Computed values

Formula; Symmetry; System; Theory; Remark; Result; observed
zirconium; -; (10-11) film, about 10 Å thick, with Hf for the outermost Zr; RPBE+SOC; -; density of states N(E) averaged over approximately E_F ± 0.2 eV 1.419 states/eV per atom; -
ZrS; P4/nmm; -; PBEsol; -; "density of states N(E) averaged over approximately E_F ± 0.2 eV 0.662 states/eV per atom; isotropically averaged Drude plasma energy 6.230 eV; ab-plane unscreened plasma frequency 7.237 eV; c-axis Drude plasma frequency 3.418 eV; (ρλ)_avg over directions 8.606 10⁻¹⁶ Ω m²; ab-plane ρ × λ 6.686 10⁻¹⁶ Ω m²"; -
CdAg2S2; P-3m1; -; PBE; doubtful; density of states N(E) averaged over approximately E_F ± 0.2 eV 0.029 states/eV per atom; -
TiS2; -; sheet, two layers, turned 180°, S over Ti; PBE+D3(BJ); -; "density of states N(E) averaged over approximately E_F ± 0.2 eV 0.147 states/eV per atom; interlayer binding energy of the bilayer 0.451 J/m^2"; -
TiMoSe2Te2; P3m1; -; PBE+D3(BJ); doubtful; density of states N(E) averaged over approximately E_F ± 0.2 eV 0.386 states/eV per atom; -
δ-Al3Ni2; P-3m1; -; PW91; -; density of states N(E) averaged over approximately E_F ± 0.2 eV 0.269 states/eV per atom; -
fluorite-type PtGa2; -; -; PBE; -; "density of states N(E) averaged over approximately E_F ± 0.2 eV 0.412 states/eV per atom; Fermi-surface average of v_F 9.889 10⁵ m/s"; -
Pt2Si; I4/mmm; -; revPBE; -; "density of states N(E) averaged over approximately E_F ± 0.2 eV 0.255 states/eV per atom; Fermi-surface average of v_F 10.42 10⁵ m/s"; -
LaCu2; P6/mmm; +0.8% uniaxial strain along [0001]; PBE; -; "density of states N(E) averaged over approximately E_F ± 0.2 eV 0.604 states/eV per atom; Fermi-surface average of v_F 5.452 10⁵ m/s; E_strain 0.260 meV atom⁻¹; stress along the uniaxial loading direction (positive for tension) 0.424 GPa"; -
TiHf2Si6; C222; on the lattice of TiTa2Si6; LDA; -; density of states N(E) averaged over approximately E_F ± 0.2 eV 0.371 states/eV per atom; -
WGe2Ru; Fm-3m; -; r2SCAN; -; "density of states N(E) averaged over approximately E_F ± 0.2 eV 1.092 states/eV per atom; Fermi-surface average of v_F 3.645 10⁵ m/s"; -
γ-molybdenum monocarbide; P-6m2; at 10 GPa; PBEsol; -; "density of states N(E) averaged over approximately E_F ± 0.2 eV 0.204 states/eV per atom; Fermi-surface average of v_F 5.868 10⁵ m/s; isotropically averaged Drude plasma energy 4.402 eV; ab-plane unscreened plasma frequency 4.559 eV; c-axis Drude plasma frequency 4.069 eV; (ρλ)_avg over directions 15.78 10⁻¹⁶ Ω m²"; -
(1 0 0) ZrTiGe2Si2 surface; C2; 6.6 Å film; LDA; -; density of states N(E) averaged over approximately E_F ± 0.2 eV 0.573 states/eV per atom; -
C15 ZrMo2; Fd-3m; -; r2SCAN; -; "density of states N(E) averaged over approximately E_F ± 0.2 eV 0.513 states/eV per atom; isotropically averaged Drude plasma energy 5.088 eV; (ρλ)_avg over directions 12.06 10⁻¹⁶ Ω m²"; -
blue gold (AuIn2); -; -3% biaxial strain in the (001) plane, other dimensions held; PW91; -; "density of states N(E) averaged over approximately E_F ± 0.2 eV 0.313 states/eV per atom; Fermi-surface average of v_F 12.17 10⁵ m/s"; -
osmium; P6_3/mmc; +1.6% biaxial strain in the (0001) plane, other dimensions held; r2SCAN; -; "density of states N(E) averaged over approximately E_F ± 0.2 eV 0.596 states/eV per atom; Fermi-surface average of v_F 7.899 10⁵ m/s; E_strain 21.68 meV atom⁻¹; mean in-plane stress (negative in compression) 14.82 GPa"; -
ZrMo3N4; P-3m1; at 6 GPa; PBEsol; -; density of states N(E) averaged over approximately E_F ± 0.2 eV 0.370 states/eV per atom; -
δ-hafnium nitride; -; -; rev-vdW-DF2; -; "density of states N(E) averaged over approximately E_F ± 0.2 eV 0.308 states/eV per atom; Fermi-surface average of v_F 10.76 10⁵ m/s; isotropically averaged Drude plasma energy 9.213 eV; (ρλ)_avg over directions 6.576 10⁻¹⁶ Ω m²"; HfN (Fm-3m): plasma energy = 8.01 eV (film, 295 K, Drude-Lorentz fit to published optical spectra)
TaIr2Al; P4/mmm; -; LDA; -; "density of states N(E) averaged over approximately E_F ± 0.2 eV 0.412 states/eV per atom; Fermi-surface average of v_F 7.266 10⁵ m/s"; -
PdNiGe2; Pmc2_1; on the lattice of PdNiSi2; r2SCAN; -; density of states N(E) averaged over approximately E_F ± 0.2 eV 0.231 states/eV per atom; -
ruthenium diboride; -; (100) film, about 7 Å thick, with Co for the outermost Ru; LDA; -; density of states N(E) averaged over approximately E_F ± 0.2 eV 0.409 states/eV per atom; -
W2PdB2; Immm; -; r2SCAN; -; "density of states N(E) averaged over approximately E_F ± 0.2 eV 0.294 states/eV per atom; Voigt–Reuss–Hill shear modulus 133.5 GPa; E_Hill 350.5 GPa; isotropically averaged Drude plasma energy 3.586 eV; (ρλ)_avg over directions 17.98 10⁻¹⁶ Ω m²; VRH Poisson's ratio 0.312"; -
RuNbN2; P-6m2; on the lattice of TaNbN2; PBEsol; -; "density of states N(E) averaged over approximately E_F ± 0.2 eV 0.912 states/eV per atom; Fermi-surface average of v_F 2.644 10⁵ m/s; isotropically averaged Drude plasma energy 4.353 eV; ab-plane unscreened plasma frequency 4.090 eV; c-axis Drude plasma frequency 4.835 eV; (ρλ)_avg over directions 8.560 10⁻¹⁶ Ω m²"; -
C54 TiSi2; Fddd; -; LDA; -; density of states N(E) averaged over approximately E_F ± 0.2 eV 0.353 states/eV per atom; -
Ni3Cu3Sn2; R-3m; at 10 GPa; PBEsol; -; density of states N(E) averaged over approximately E_F ± 0.2 eV 0.389 states/eV per atom; -
CaF2-type platinum dialuminide; -; +2.4% biaxial strain in the (110) plane, other dimensions held; PBE; -; "density of states N(E) averaged over approximately E_F ± 0.2 eV 0.410 states/eV per atom; Fermi-surface average of v_F 9.655 10⁵ m/s; E_strain 17.14 meV atom⁻¹; mean in-plane stress (negative in compression) 6.152 GPa"; -
GaAl2PN4; I-42m; -; PBEsol; -; density of states N(E) averaged over approximately E_F ± 0.2 eV 0.163 states/eV per atom; -
Be; P63/mmc; -; AM05; -; "density of states N(E) averaged over approximately E_F ± 0.2 eV 0.076 states/eV per atom; isotropically averaged Drude plasma energy 5.824 eV; ab-plane unscreened plasma frequency 6.221 eV; c-axis Drude plasma frequency 4.936 eV; (ρλ)_avg over directions 18.28 10⁻¹⁶ Ω m²; ab-plane ρ × λ 16.41 10⁻¹⁶ Ω m²"; -
(1 1 0) HfNbC2 surface; P4/mmm; 9.1 Å film; RPBE; -; density of states N(E) averaged over approximately E_F ± 0.2 eV 0.237 states/eV per atom; -
Ti2HfMoC4; C2/m; -; WC+SOC; -; density of states N(E) averaged over approximately E_F ± 0.2 eV 0.340 states/eV per atom; -
ordered Ta0.5Nb0.5C; P-6m2; -; PBE; -; "density of states N(E) averaged over approximately E_F ± 0.2 eV 0.801 states/eV per atom; Fermi-surface average of v_F 3.580 10⁵ m/s"; -
NaAg2; Fd-3m; -; LDA (VWN); -; density of states N(E) averaged over approximately E_F ± 0.2 eV 0.269 states/eV per atom; -